Calculated properties

Crystal; Space group; System; Theory; Result; experiment
NaHgF2; R-3m; -; optB88-vdW; "mean density of states in a window of roughly ±0.2 eV centred on EF 0.233 states/eV per atom; mean Fermi speed 4.058 10⁵ m/s"; -
Li7Ge2; No. 164; -; r²SCAN; "highest zone-centre vibrational wavenumber excluding the longitudinal-optical (LO) shift 403 cm⁻¹; lowest optical phonon frequency 86 cm⁻¹; r.m.s. frequency √⟨ω²⟩ of the vibrational modes 290 cm⁻¹"; -
SiCl2; Pnma; -; optB86b-vdW; volume 28.4 A^3/atom; SiCl2 (C2/c): volume = 30.35 Å³/atom (293 K, diffraction)
BiTeCl; No. 186; -; r²SCAN+rVV10; "D_calc 6.24 g cm⁻³; formation energy ΔEcp relative to the most competing phases -27 meV atom⁻¹; energy of cohesion 2.84 eV/atom"; -
ScMgCu4; F-43m; -; r²SCAN; volume 14.3 A^3/atom; -
Ho2CoPa4O14; No. 12; -; r²SCAN+U; "D_calc 9.69 g cm⁻³; formation energy ΔEcp relative to the most competing phases -2 meV atom⁻¹"; -
SrZrF6; Pmn21; -; r²SCAN; "D_calc 4.68 g cm⁻³; formation energy ΔEcp relative to the most competing phases 11 meV atom⁻¹; energy of cohesion 5.75 eV/atom"; -
SrNiN; No. 123; -; PBEsol; "phonon-limited resistivity along the most conductive direction at room temperature 1.37 uOhm cm; electrical resistivity anisotropy ratio (max/min) 20.04; phonon-limited electrical resistivity at 77 K from the Ziman formula 0.44 uOhm cm; temperature coefficient of the phonon-limited resistivity at room temperature 0.43 % per K; Drude relaxation time at room temperature 66.0 fs; Drude plasma frequency ωp from PBEsol 4.46 eV"; -
TaN; No. 194; indium dopant on a tantalum site (InTa) (site 1 of 2), on 1 of 16 sublattice sites; PET-OMat-S (machine-learned potential); ΔE_sub 5.07 eV; -
Ga3AlN4; No. 121; -; HSE06@PBE; theoretical electronic band gap 3.64 eV; Al0.25Ga0.75N (alloy): optical gap = 4.2 eV (film, nanostructure, 10 K, approximate absorption edge, waveguide layer in GaN quantum dot heterostructure, photoluminescence excitation)
LiAgS; No. 129; -; r²SCAN; "D_calc 4.66 g cm⁻³; energy of cohesion 3.26 eV/atom"; -
FeRuCl6; No. 149; -; r²SCAN+U; "highest magnetic moment on any atom 4.01 Bohr magnetons; magnetization 0.00 T; energy of the lowest non-ferromagnetic order relative to the ferromagnetic state -12 meV per magnetic atom"; -
LiMnSb; No. 186; -; HSE06; theoretical minimum direct band gap 1.57 eV; -
ZrSnSeS2; Pnma; -; HSE06; theoretical electronic band gap 1.24 eV; -
Si5Sn; No. 155; -; PBEsol; lowest q = 0 optical phonon frequency ν_opt (minus sign if imaginary) 79.42 cm⁻¹; -
Li3GaAl2O6; No. 96; -; HSE06; theoretical minimum direct band gap 6.01 eV; -